DFT results

- TiIr [Pm-3m]: PBEsol V/N 14.7 Å^3/atom [expt.: TiIr (P4/mmm): volume 14.74 Å³/atom (diffraction)]
- barium titanium iridium oxide (Ba₄TiIr₂O₁₂) [R-3m, rhombohedral]: PBE0 ΔEf -2.11 eV/atom
- barium yttrium cobalt oxide (BaYCo₄O₇) [Cmc2₁, orthorhombic]: r2SCAN+U shifted to the HSE06 gap calculated absorption onset relative to the band gap 0.03 eV, optical absorption edge at 10 μm⁻¹ (direct transitions only) 2.47 eV, direct optical absorption coefficient α at λ = 589 nm 0.00 per μm, η_max of an ideal 0.5 μm thick solar cell (direct transitions only) 17.6 %
- Co₃IrPt₄ intermetallic [Pmma, orthorhombic]: r2SCAN ΔEf -0.07 eV/atom
- Bi12CrO20 [I23]: r2SCAN+U average Bader charge of Bi 1.89 e, average Bader charge of Cr 1.95 e, average Bader charge of O -1.23 e
- HoScO3 [Pnma]: r2SCAN density-of-states mass of conduction electrons 4.5 m_0, conduction-band effective DOS at room temperature 2.4e+20 cm^-3, energy separation to the next conduction band 0.00 eV, effective hole mass 1.5 m_0, mdh* 2.0 m_0, effective density of states for holes at room temperature 7.2e+19 cm^-3
- monoclinic SF₆, V_{F} center, Wyckoff site 4i, x = 0.07, y = 0, z = 0.29: r2SCAN+rVV10 with HSE06 band edges no-phonon line energy for electron trapping by the defect in charge state +1 6.00 eV, structural relaxation energy after a defect of charge +1 captures an electron 2.44 eV, average phonon energy ⟨ħω⟩ for electron trapping at a defect of charge +1 86 meV, S (Huang–Rhys, lower bound) for e⁻ capture at q = +1 28.4, classical barrier for nonradiative electron capture in the +1 charge state 1.30 eV, emission peak energy for radiative electron capture in charge state +1 3.56 eV
- SrNa₂Br₂Cl₂ [C2/m, monoclinic]: r2SCAN+rVV10 a-axis hole effective mass 0.78 m_0, hole effective mass along the b axis 6.8 m_0, effective mass of holes along c* 15 m_0
- Li2B10H10 [P6422], holes: r2SCAN + SOC (remark: The holes are so heavy that they may hop rather than move in bands, which the calculation assumes) highest power factor normalised by the relaxation time at 600 K 4.7 ×10¹⁰ W/(m K² s), highest power factor normalised by the relaxation time at 900 K 5.3 ×10¹⁰ W/(m K² s)
- Ta₃W₂V intermetallic [P4/mmm, tetragonal]: PBEsol compression modulus 238 GPa
- AgSnO₅As [C2/c, monoclinic], Sn_{As} center: r2SCAN with HSE06 band edges (remark: further charges may be stable) (-1/0) acceptor level above the valence band 1.24 eV, (-1/0) acceptor level below the conduction band 1.06 eV
- Ba2Au4In3Sn [P-4m2]: r2SCAN average Bader volume of Ba 27.5 Å3, average Bader volume of Au 29.1 Å3, average Bader volume of In 22.4 Å3, average Bader volume of Sn 25.5 Å3
- Fe₇Ni₅ intermetallic [Cmmm, orthorhombic]: r2SCAN ΔEf -0.04 eV/atom
- cubic ReO₃: HSEsol calculated energy gap 0.00 eV [expt.: band gap 0 eV (metallic, no gap)]
- thallium mercury uranium bromide (Tl₂HgUBr₈) [P2/m, monoclinic]: HSE06 maximum absolute local magnetic moment on U (atomic-sphere integration) 1.93 Bohr magnetons
- Ba3SrAl2Os2O12 [Pn-3m]: r2SCAN energy lowering from the trial's own spin structure to the most stable one found, whether collinear or non-collinear 5.4 meV per magnetic atom, energy lowering due to spin noncollinearity with the structure frozen 2.6 meV per magnetic atom, spin-spin angle θij of the nearest noncollinear pair 122 °, stabilisation energy of non-collinear magnetic order with respect to the lowest-energy collinear order 2.4 meV per magnetic atom, energy gain of noncoplanar order over the lowest coplanar or collinear state 2.4 meV per magnetic atom, energy gain of the most stable spin configuration, collinear or otherwise, over ferromagnetic alignment 81 meV per magnetic atom